[PBEsol+DMFT] Fe2Al [I4/mcm]: electronic heat capacity coefficient γ = 87.90 mJ/(mol K²)
[DFT-r2SCAN] ZnBeSe2 [P-4m2]: vibrational entropy (50 K) = 11.2 J/(mol K), vibrational entropy (100 K) = 36.8 J/(mol K), vibrational entropy (200 K) = 81.6 J/(mol K), vibrational entropy (298 K) = 114.8 J/(mol K), vibrational entropy (600 K) = 180.0 J/(mol K), vibrational entropy (1000 K) = 229.6 J/(mol K)
[DFT-r2SCAN] CsCl-type NiSi: energy above hull = 239 meV/atom, cohesive energy = 4.90 eV/atom, states at Fermi level = 0.21 per eV per atom, unenhanced Sommerfeld coefficient = 1.00 mJ/(mol K²), density = 6.57 g/cm³ [lab value: NiSi (B31 (MnP type), Pnma): density 5.86 g/cm³; NiSi (Pnma): Sommerfeld coefficient 1.73 mJ/(mol K²)]
[DFT-r2SCAN] Ba7In(BO3)6 [R-3]: isochoric heat capacity (50 K) = 157 J/(mol K), isochoric heat capacity (100 K) = 320 J/(mol K), isochoric heat capacity (200 K) = 480 J/(mol K), isochoric heat capacity (298 K) = 570 J/(mol K), isochoric heat capacity (600 K) = 704 J/(mol K), isochoric heat capacity (1000 K) = 758 J/(mol K)
[r2SCAN+U] Cr(SO4)2 [R3]: energy above hull = 85 meV/atom, states at Fermi level = 0.39 per eV per atom, unenhanced Sommerfeld coefficient = 10.1 mJ/(mol K²), density = 2.95 g/cm³
[DFT-r2SCAN] La2Pt4Al3Ge [P-4m2]: energy above hull = 24 meV/atom, cohesive energy = 5.69 eV/atom, states at Fermi level = 0.53 per eV per atom, unenhanced Sommerfeld coefficient = 12.6 mJ/(mol K²), density = 10.33 g/cm³, formation energy with spin-orbit coupling = -1.146 eV/atom
[DFT-r2SCAN] VPd6Bi [P4/mmm]: energy above hull = 9 meV/atom, cohesive energy = 4.19 eV/atom, states at Fermi level = 0.56 per eV per atom, unenhanced Sommerfeld coefficient = 10.56 mJ/(mol K²), density = 11.71 g/cm³, formation energy with spin-orbit coupling = -0.226 eV/atom
[DFT-r2SCAN] B2 RuSi: volume at 300 K = 12.48 Å³/atom, density at 300 K = 8.59 g/cm³, static bulk modulus = 280 GPa, bulk modulus at 0 K = 274 GPa, bulk modulus at 300 K = 269 GPa, heat capacity at constant pressure at 300 K = 45.0 J/(mol K) [lab value: density 8.5 g/cm³ (β, B2)]
[r2SCAN+rVV10] LaMg3Sb3 [R-3]: isochoric heat capacity (50 K) = 63.0 J/(mol K), isochoric heat capacity (100 K) = 118.3 J/(mol K), isochoric heat capacity (200 K) = 156.1 J/(mol K), isochoric heat capacity (298 K) = 165.9 J/(mol K), isochoric heat capacity (600 K) = 172.2 J/(mol K), isochoric heat capacity (1000 K) = 173.6 J/(mol K)
[DFT-r2SCAN] Mg3Pt2Al [Fd-3m]: energy above hull = 0.0 meV/atom, cohesive energy = 4.20 eV/atom, states at Fermi level = 0.37 per eV per atom, unenhanced Sommerfeld coefficient = 5.16 mJ/(mol K²), density = 7.90 g/cm³, formation energy with spin-orbit coupling = -0.834 eV/atom
[DFT-r2SCAN] La2RhPdGe4 [Amm2]: energy above hull = 3 meV/atom, cohesive energy = 5.02 eV/atom, states at Fermi level = 0.50 per eV per atom, unenhanced Sommerfeld coefficient = 9.44 mJ/(mol K²), density = 7.73 g/cm³
[DFT-r2SCAN] InGaSiF6 [P3m1]: vibrational entropy (50 K) = 68.4 J/(mol K), vibrational entropy (100 K) = 131.4 J/(mol K), vibrational entropy (200 K) = 221.4 J/(mol K), vibrational entropy (298 K) = 288.9 J/(mol K), vibrational entropy (600 K) = 428.4 J/(mol K), vibrational entropy (1000 K) = 538.2 J/(mol K)
[DFT-r2SCAN] La5Pb3Se [P63/mcm]: energy above hull = 0.0 meV/atom, cohesive energy = 4.58 eV/atom, states at Fermi level = 0.47 per eV per atom, unenhanced Sommerfeld coefficient = 9.99 mJ/(mol K²), density = 7.83 g/cm³, formation energy with spin-orbit coupling = -1.194 eV/atom
[DFT-r2SCAN] Y2Ni2Ge [C2/c]: energy above hull = 56 meV/atom, cohesive energy = 4.90 eV/atom, states at Fermi level = 0.58 per eV per atom, unenhanced Sommerfeld coefficient = 6.80 mJ/(mol K²), density = 6.74 g/cm³
[PBEsol+DMFT] TaTiVSnS8 [P2/m]: electronic heat capacity coefficient γ = 58.91 mJ/(mol K²)
[PBEsol+DMFT] NbVInC [P-3m1]: electronic heat capacity coefficient γ = 7.920 mJ/(mol K²)
[r2SCAN+U] Y2FeCrO6 [P21/c]: isochoric heat capacity (50 K) = 21 J/(mol K), isochoric heat capacity (100 K) = 70 J/(mol K), isochoric heat capacity (200 K) = 151 J/(mol K), isochoric heat capacity (298 K) = 193 J/(mol K), isochoric heat capacity (600 K) = 233 J/(mol K), isochoric heat capacity (1000 K) = 243 J/(mol K)
[DFT-r2SCAN] Mg14NiZn [P-6m2]: energy above hull = 74 meV/atom, cohesive energy = 1.85 eV/atom, states at Fermi level = 0.33 per eV per atom, unenhanced Sommerfeld coefficient = 12.6 mJ/(mol K²), density = 2.35 g/cm³
[PBEsol+DMFT] Ba2IrPdO6 [Fm-3m], lattice parameters set to Ba2IrNiO6 values: electronic heat capacity coefficient γ = 46.10 mJ/(mol K²)
[r2SCAN+rVV10] BaAgP [P63/mmc]: vibrational entropy (50 K) = 18.3 J/(mol K), vibrational entropy (100 K) = 49.2 J/(mol K), vibrational entropy (200 K) = 92.7 J/(mol K), vibrational entropy (298 K) = 120.9 J/(mol K), vibrational entropy (600 K) = 171.9 J/(mol K), vibrational entropy (1000 K) = 210.0 J/(mol K)
[DFT-r2SCAN] B1 DyAs: isochoric heat capacity (50 K) = 18.0 J/(mol K), isochoric heat capacity (100 K) = 36.4 J/(mol K), isochoric heat capacity (200 K) = 45.8 J/(mol K), isochoric heat capacity (298 K) = 48.0 J/(mol K), isochoric heat capacity (600 K) = 49.4 J/(mol K), isochoric heat capacity (1000 K) = 49.8 J/(mol K)
[DFT-r2SCAN] TiCu5 [F-43m]: energy above hull = 61 meV/atom, cohesive energy = 4.04 eV/atom, states at Fermi level = 0.84 per eV per atom, unenhanced Sommerfeld coefficient = 11.94 mJ/(mol K²), density = 8.10 g/cm³
[DFT-r2SCAN] NiTi3S6 [P-31c]: vibrational entropy (50 K) = 13 J/(mol K), vibrational entropy (100 K) = 62 J/(mol K), vibrational entropy (200 K) = 170 J/(mol K), vibrational entropy (298 K) = 254 J/(mol K), vibrational entropy (600 K) = 418 J/(mol K), vibrational entropy (1000 K) = 543 J/(mol K)
[DFT-r2SCAN] YMgIrPd [F-43m]: energy above hull = 84 meV/atom, cohesive energy = 4.98 eV/atom, states at Fermi level = 0.26 per eV per atom, unenhanced Sommerfeld coefficient = 2.40 mJ/(mol K²), density = 9.44 g/cm³, formation energy with spin-orbit coupling = -0.696 eV/atom
[DFT-r2SCAN] Cr2Pd4Cu3 [C2/m]: energy above hull = 20 meV/atom, cohesive energy = 4.01 eV/atom, states at Fermi level = 0.45 per eV per atom, unenhanced Sommerfeld coefficient = 9.54 mJ/(mol K²), density = 9.67 g/cm³
[r2SCAN+U] Li3Ni(PO4)2 [C2/m]: energy above hull = 75 meV/atom, states at Fermi level = 0.19 per eV per atom, unenhanced Sommerfeld coefficient = 6.3 mJ/(mol K²), density = 3.37 g/cm³
[DFT-r2SCAN] ZrAuInGa [Pmmm]: energy above hull = 72 meV/atom, cohesive energy = 4.08 eV/atom, states at Fermi level = 0.31 per eV per atom, unenhanced Sommerfeld coefficient = 2.96 mJ/(mol K²), density = 10.29 g/cm³, formation energy with spin-orbit coupling = -0.500 eV/atom
[DFT-r2SCAN] CoVS2 [Pnma]: energy above hull = 172 meV/atom, cohesive energy = 4.59 eV/atom, states at Fermi level = 0.38 per eV per atom, unenhanced Sommerfeld coefficient = 3.64 mJ/(mol K²), density = 4.70 g/cm³
[PBEsol+DMFT] Ca2RuO4 [Cmce], at 16 gigapascals: electronic heat capacity coefficient γ = 46.802 mJ/(mol K²)
[PBEsol+DMFT] TaNbN [P-3m1]: electronic heat capacity coefficient γ = 2.901 mJ/(mol K²)
[PET-OMAD-S (machine-learned potential)] Ba2SrSeO6 [Fm-3m]: lowest optical phonon at the zone centre (negative if imaginary) = 53.66 cm⁻¹, mean linear thermal expansion coefficient at 300 K = 11.85 10⁻⁶/K, mean Grüneisen parameter at 300 K = 1.729, heat capacity at constant pressure at 300 K = 205.6 J/(mol K), entropy at 298.15 K = 246.8 J/(mol K)
[PBEsol+DMFT] RuGe [P6/mmm], lattice parameters set to FeGe values: electronic heat capacity coefficient γ = 9.488 mJ/(mol K²)